Simulation summary

Task: estimate the DFT (r2SCAN) result for the sodium lithium manganese arsenide NaLiMn$_3$As$_3$ (R3m, rhombohedral) (remark: the magnetic order is undecided).
Answer: largest atomic magnetic moment 4.06 μB, magnetization 0.00 T, magnitude of the spin polarization at the Fermi level 0.0 % and energy change from FM to the most stable non-FM ordering -175 meV per magnetic atom

Task: estimate the HSEsol result for the (100) surface of ZrGeO4 (I-4m2) (3.9 Å film).
Answer: theoretical energy gap 4.76 eV

Q: What does DFT (PBEsol) give for the Sr-Ca compound SrCa (Pmma, orthorhombic)?
A: The DOS near E$_F$ (about ±0.4 eV) is 1.353 states/eV per atom and the ΔE$_{mix}$ vs. P63/mmc Sr and P63/mmc Ca is 10.80 meV/atom.

Q: What does HSE06@PBE give for the cadmium zinc sulfide CdZnS$_2$ (P$\bar{4}$m2, tetragonal) (biaxially strained by -2.4% in the (001) plane)?
A: The theoretical energy gap is 2.51 eV.

Q: What does DFT (r2SCAN) give for O1 P2 S6 Ti1 (Fdd2, orthorhombic)?
A: The average volume per atom is 29.9 Å³/atom.

Q: What does DFT (PBEsol) give for the (11$\bar{2}$0) surface plane of sodium manganese nitride Na$_2$MnN$_2$ (P$\bar{3}$m1, trigonal) (7.4-Å-thick slab)?
A: The net magnetic moment μ is 0.25 μ_B/atom.

Q: What does r²SCAN+rVV10 give for Ag2 As1 S4 Tm1 (P2, monoclinic)?
A: The E$_f$ is -0.83 eV/atom.

Q: What does hybrid DFT (HSE06) give for trirutile-type Al$_2$TeO$_6$?
A: The theoretical min. direct gap is 4.29 eV.

Task: estimate the PBE0@PBE result for elpasolite Cs$_2$NaYCl$_6$.
Answer: theoretical energy gap 7.43 eV

Task: estimate the DFT (r2SCAN) result for ZnCN2 (R3m).
Answer: electron effective mass m* 0.56 m0

Q: What does DFT (r2SCAN) give for CaCuO2 (P4/mmm)?
A: The average volume per atom is 11.7 Å³/atom.

Task: estimate the DFT (r2SCAN) result for the strontium calcium tungsten oxide Sr$_2$CaWO$_6$ (C2/m, monoclinic).
Answer: E$_f$ -3.05 eV/atom

Task: estimate the the Bethe-Salpeter equation (on r²SCAN's bands) result for GaN4O4F7 (P1).
Answer: E$_b$^BSE (lowest singlet exciton) 3.179 eV and S$_1$–T$_1$ exciton energy gap 737.2 meV

Q: What does DFT (r2SCAN) give for YSiB (Pmmm)?
A: The average volume per atom is 15.2 Å³/atom.

Task: estimate the DFT (r2SCAN) result for the titanium tantalum iridium boride TiTaIr$_6$B (P4/nmm, tetragonal).
Answer: B$_0$ 320 GPa

Experimentally, As2 Mg1 Si1 (I-42d) has an optical gap of 1.83 eV (at an unstated temperature).
Task: estimate the DFT (r2SCAN) result for As2 Mg1 Si1 (P2$_1$, monoclinic).
Answer: theoretical energy gap 1.48 eV

Q: What does r²SCAN give for WSe$_2$ doped to 10^17.5 cm⁻³ with arsenic and grown at 1100 °C in 10^0 bar of hydrogen with the anion chemical potential a fraction 0.12 of the way from the anion-poor to the anion-rich limit?
A: The log10 p (cm^-3) is 17.32, the acceptor binding energy is 0.0903 eV, the log10 concentration at the solubility limit (at./cm³) is 20.21 and the supersaturation expressed as a chemical potential difference is -0.993 eV.

Q: What does hybrid DFT (HSE06) give for the Cs-Pb compound CsPb$_6$ (Fm$\bar{3}$, cubic)?
A: The theoretical energy gap is 1.27 eV.

Task: estimate the DFT (r2SCAN) result for the Ti-Mo-Be compound TiMoBe$_4$ (P$\bar{3}$m1, trigonal).
Answer: E$_f$ -0.29 eV/atom

Q: What does DFT (r2SCAN) give for the radium gold germanide Ra$_2$Au$_3$Ge$_5$ (Ibam, orthorhombic)?
A: The ρ$_{calc}$ is 9.86 g cm⁻³, the energy above the lowest-energy combination of other phases is 44 meV/atom, the cohesive energy E$_c$ is 3.68 eV/atom and the electronic density of states at the Fermi level N(E$_F$) is 0.32 per eV per atom.

Q: What does DFT (r2SCAN) give for Ba2 Ga1 O6 Sb1 (Fm$\bar{3}$m, cubic)?
A: The theoretical energy gap is 1.15 eV.

Task: estimate the r²SCAN+U result for the strontium cobalt iron oxide Sr$_5$Co$_2$Fe$_2$O$_{11}$ (Aea2, orthorhombic).
Answer: net magnetic moment μ 0.00 μ_B/atom

Task: estimate the DFT (r2SCAN) result for the Ti-Ga compound TiGa$_3$ (P6$_3$/mmc, hexagonal).
Answer: E$_f$ -0.29 eV/atom

Q: What does DFT (r2SCAN) give for Pt1 Sb1 Se1 (P2$_1$3, cubic)?
A: The ρ$_{calc}$ is 10.08 g cm⁻³, the energy above the lowest-energy combination of other phases is 22 meV/atom, the cohesive energy E$_c$ is 4.06 eV/atom and the electronic density of states at the Fermi level N(E$_F$) is 0.44 per eV per atom.

As measured, LiI (Fm-3m) has a band gap of 6.1 eV (NaCl structure).
Task: estimate the GW (G0W0 from PBE) result for NaCl-type LiI.
Answer: theoretical direct gap E$_g$,dir 6.099 eV

Q: What does r²SCAN+U give for the nickel oxide Ni$_3$O$_4$ (C2/m, monoclinic)?
A: The E$_f$ is -1.01 eV/atom.

Q: What does DFT (r2SCAN) give for B1 In1 Mg2 O5 (Pbam, orthorhombic)?
A: The E$_f$ is -2.60 eV/atom.

Q: What does DFT (PBEsol) give for the Sr-Ga compound SrGa$_8$ (I4/mmm, tetragonal)?
A: The ρ$_{calc}$ is 6.11 g cm⁻³ and the electronic density of states at the Fermi level N(E$_F$) is 0.39 per eV per atom.

Task: estimate the DFT (r2SCAN) result for the Zr-Ti-Ni compound Zr$_5$TiNi$_3$ (Fmmm, orthorhombic).
Answer: ρ$_{calc}$ 7.09 g cm⁻³, energy above the lowest-energy combination of other phases 21 meV/atom, cohesive energy E$_c$ 5.52 eV/atom and electronic density of states at the Fermi level N(E$_F$) 0.88 per eV per atom

Measurements on VB2 (P6/mmm) find a formation enthalpy of -203.7 kJ/mol, or -0.7037 eV/atom (298 K, phase equilibria).
Q: What does DFT (LDA) give for AlB2-type VB$_2$ (remark: doubtful: it includes the strain energy of another functional's geometry)?
A: The E$_f$ is -0.83 eV/atom.

When MgAg (Pm-3m) is measured, the volume is 18.16 Å³/atom (diffraction).
Q: What does DFT (PBE) give for B2 MgAg?
A: The average volume per atom is 18.5 Å³/atom.

Q: What does DFT (PBE) give for the La-Eu-Co-Al compound LaEuCoAl$_6$ (F$\bar{4}$3m, cubic)?
A: The net magnetic moment μ is 0.00 μ_B/atom.